{"compound": "Ba2FeRuO6", "space_group": "Fm-3m, No. 225", "method": "OFR2", "remark": "doubtful: it includes the strain energy of another functional's geometry", "ΔEf [eV atom⁻¹]": -2.03}
{"compound": "Ba8In6O17", "space_group": "C2/m, No. 12", "method": "r²SCAN", "average electron effective mass [m_e]": 0.43}
{"compound": "Sc9B", "space_group": "P-6m2, No. 187", "method": "r²SCAN", "calculated band gap Eg [eV]": 0.00}
{"compound": "famatinite-type Cu3SbSe4", "experimental value": "volume = 22.59 Å³/atom (diffraction)", "method": "r²SCAN", "atomic volume [Å^3/atom]": 22.6}
{"compound": "cubic KCl(100)/rhombohedral Al2O3(01-12) junction", "method": "r2SCAN+rVV10", "work of separation [J/m2]": 0.422, "shortest interatomic distance across the interface [angstrom]": 2.47, "dipole-induced potential shift at the interface [eV]": -1.59}
{"compound": "CaPd4Ge2", "space_group": "P42/mnm", "method": "r²SCAN", "worst-axis ρ0λ [×10⁻¹⁶ Ω m²]": 14.2}
{"compound": "C6H14S2Te", "space_group": "P-1", "method": "r2SCAN+rVV10", "ΔE_hull [meV/atom]": 37, "atomization energy per atom [eV atom⁻¹]": 3.97, "ρ [g/cc]": 1.90, "energy of formation including the spin-orbit interaction [eV atom⁻¹]": -0.159}
{"compound": "YHf2VO8", "space_group": "I-42m, No. 121", "method": "GW (G0W0 from r2SCAN)", "calculated band gap Eg [eV]": 4.49}
{"compound": "Y6Ir2O", "space_group": "P21/c", "method": "r²SCAN", "net μ_spin (SOC) [μB per formula unit]": 0.25}
{"compound": "Chevrel-phase Mo3Te4(10-11)/hexagonal AlN(11-20)", "method": "r2SCAN+rVV10 with HSE06 band edges", "remark": "this method failed a lab check: a barrier's change between two metals on one substrate", "Schottky barrier to the conduction band [eV]": 3.40, "Schottky barrier to the valence band [eV]": 2.24}
{"compound": "Sr2Pd2Zn3", "space_group": "C2/m, No. 12", "method": "r²SCAN", "Sr 4d partial density of states at the Fermi level per eV per Sr atom": 0.60, "Pd 4d partial density of states at the Fermi level per eV per Pd atom": 0.13, "Zn 3d partial density of states at the Fermi level per eV per Zn atom": 0.007}
{"compound": "Li2VF6", "space_group": "P42/mnm, No. 136", "system": "at 300 K", "method": "r2SCAN+U", "phonon frequency at which cumulative κ_lat reaches 50% of the total [1/cm]": 83, "phonon frequency at which cumulative κ_lat reaches 90% of the total [1/cm]": 262}